DFT results

compound, symmetry, case, experiment, theory, remark, result
V5CoIr4, "P4/mmm, #123", -, -, r2SCAN, -, N(EF) 0.92 per eV per atom
Sr4CoMn2O9, "P1, #1", -, -, r²SCAN+U, -, Pugh's ductility index (B/G) 1.83; compressional wave velocity 6.20 km s⁻¹; transverse elastic wave velocity vt 3.48 km s⁻¹; average elastic wave velocity vm 3.88 km s⁻¹; characteristic Debye temperature Θ 492 K; κ_min 1.3 W m⁻¹ K⁻¹
Ca10(PO4)6Te, "P-3, #147", -, -, r2SCAN, -, average QTAIM charge of Ca 1.64 e; average QTAIM charge of P 3.87 e; average QTAIM charge of O -1.59 e; average QTAIM charge of Te -1.39 e
CaAu4Bi, "F-43m, #216", -, -, r2SCAN, -, N(EF) 0.37 per eV per atom
Pt2AuZn5, "I4/mmm, #139", -, -, r2SCAN, -, plasma frequency 7.50 eV; RMS Fermi velocity 10.6 ×10⁵ m/s; product of resistivity and mean free path 9.52 ×10⁻¹⁶ Ω m²; minimum plasma frequency 6.52 eV; largest intraband plasma frequency 7.95 eV; best-axis ρλ 8.63 ×10⁻¹⁶ Ω m²
C2H3AgN4, "C2/c, #15", electron transport, -, HSE06 + SOC, -, "S (900 K, doping 1e+18 cm⁻³) -692 μV K⁻¹; S (900 K, doping 1e+19 cm⁻³) -494 μV K⁻¹; S (900 K, doping 1e+20 cm⁻³) -297 μV K⁻¹; S (900 K, doping 1e+21 cm⁻³) -110 μV K⁻¹"
Hf3Ti2C5, C2/m, -, -, r2SCAN, -, density of states N(E) averaged over approximately EF ± 0.4 eV 0.135 states/eV per atom
Nb5Pd, "Cmmm, #65", biaxially strained by +1% in the (010) plane, -, PBEsol, -, lowest q = 0 optical phonon frequency ν_opt (minus sign if imaginary) 107.2 cm^-1
Sr4Zn2AlSi5, "P-6m2, #187", "Ag incorporated on the Zn sublattice, 1/6 substitution", -, LDA, doubtful: it includes the strain energy of another functional's geometry, substitutional energy 0.17 eV
ordered CdSe0.25S0.75, "P-43m, #215", -, -, r²SCAN+rVV10, -, modulus of rigidity (G) 16 GPa; E 43 GPa
HgSb2Se2Cl2, "C2/m, #12", -, -, r²SCAN+rVV10, -, calculated monolayer band gap 1.00 eV; calculated minimum vertical band gap of the free-standing layer 1.18 eV; calculated single-layer band gap including spin-orbit interaction 0.93 eV
PbGeSi, "C2/m, #12", -, -, HSE06, -, calculated electronic band gap 0.00 eV
Sr2CuO3, "Immm, #71", "(100) in-plane biaxial strain of +3%, no out-of-plane cell relaxation", -, BLYP, -, density of states N(E) averaged over approximately EF ± 0.2 eV 0.126 states/eV per atom
C6H8AgBF4N4, P-1, -, -, HSE06, -, calculated minimum direct energy gap 4.87 eV; calculated band gap in the presence of spin-orbit coupling 4.76 eV
film of cubic HoTe(100) on orthorhombic InPO4(112), -, -, -, r²SCAN+rVV10 with HSE06 band edges, this method failed a lab check: a barrier's change between two metals on one substrate; 4f levels left out, electron injection barrier 0.24 eV; hole injection barrier 4.28 eV
LiSm3SiSe4S3, P63, -, -, HSE06, 4f moments left out, net magnetic moment μ 0.00 μB per atom
Hf2Pd9Bi, P4/mmm, -, -, r2SCAN, -, Hf 5d partial density of states at the Fermi level per eV per Hf atom 0.24; Pd 4d partial density of states at the Fermi level per eV per Pd atom 0.15; Bi 6s partial density of states at the Fermi level per eV per Bi atom 0.018; Bi 6p partial density of states at the Fermi level per eV per Bi atom 1.01
rhombohedral PbZrO3, "R3c, #161", -, "PbZrO3 (Pbam): volume 14.27 Å³/atom (100 K, diffraction)", r²SCAN+rVV10, -, average volume per atom 14.3 Å³/atom
K2HgSiS4, "C2, #5", -, -, r²SCAN+rVV10, -, energy separation between the two highest valence bands 0.25 eV
Ti5PdZn6, "Immm, #71", -, -, r2SCAN, -, Js 0.059 T; spin polarization at the Fermi level 6 %
LaHfN2, "R-3m, #166", -, -, PBEsol, -, enthalpy of formation -1.62 eV/atom
Pb3Sn3SSe5, P3m1, -, -, M06-SX, -, calculated direct band gap 0.443 eV
Ca2In3Sn4, "C2/m, #12", -, -, r2SCAN, -, zz component of the Ca electric-field-gradient tensor in its principal axis system 1.00 ×10²¹ V/m²; calcium electric field gradient (EFG) asymmetry parameter 0.41; abs(CQ) for Ca 0.982 MHz; Ca NQR frequency ν_NQR (highest line) 0.207 MHz
Tl2CuHgBr6, "C2/m, #12", -, -, r²SCAN+rVV10, -, distance between the nearest copper and bromine atoms 2.43 Å; distance between the nearest mercury and bromine atoms 2.48 Å; distance between the nearest thallium and bromine atoms 3.27 Å
In4N2PAs, "P3m1, #156", "Te incorporated on the P sublattice, 1/4 substitution", -, SOGGA11, doubtful: it includes the strain energy of another functional's geometry, substitutional energy 0.52 eV
C4H8Li2O8, "P-1, #2", -, -, r²SCAN+rVV10, -, conduction-band effective mass 5.30 m_e
Ti2RhCu, "I4/mmm, #139", -, -, r2SCAN, -, zz component of the Ti electric-field-gradient tensor in its principal axis system -1.45 ×10²¹ V/m²; titanium electric field gradient (EFG) asymmetry parameter 0.91; abs(CQ) for Ti 8.65 MHz; Ti NQR frequency ν_NQR (highest line) 1.69 MHz; zz component of the Rh electric-field-gradient tensor in its principal axis system 3.70 ×10²¹ V/m²; rhodium electric field gradient (EFG) asymmetry parameter 0.00
Fe5GaSn2, I4/mmm, -, -, PBEsol, -, density of states N(E) averaged over approximately EF ± 0.2 eV 1.240 states/eV per atom; spin polarisation of the electronic states near the Fermi level -54.84 %; maximum local spin moment 2.539 μB; M_orb for the most magnetic atomic species 0.043 μB; G_VRH 55.60 GPa; VRH-averaged elastic modulus E 149.0 GPa
K3LaBi2O6, P-3m1, -, -, r2SCAN, -, average volume per atom 20.6 Å³/atom
MgZn2Se3, "Cc, #9", "antisite Se on the Zn sublattice, 4a site at (0.0, 0.42, 0.0)", -, r²SCAN with HSE06 band edges, -, emission linewidth at 300 K for hole capture by the -1 charge state 0.49 eV
YRh6Zn5, "Immm, #71", -, -, r2SCAN, -, distance between the nearest rhodium and zinc atoms 2.57 Å; distance between the nearest yttrium and rhodium atoms 2.74 Å
Zr6Sn2Si, "P-62m, #189", -, -, r2SCAN, -, zz component of the Sn electric-field-gradient tensor in its principal axis system 11.9 ×10²¹ V/m²; tin electric field gradient (EFG) asymmetry parameter 0.00; zz component of the Si electric-field-gradient tensor in its principal axis system -2.15 ×10²¹ V/m²; silicon electric field gradient (EFG) asymmetry parameter 0.00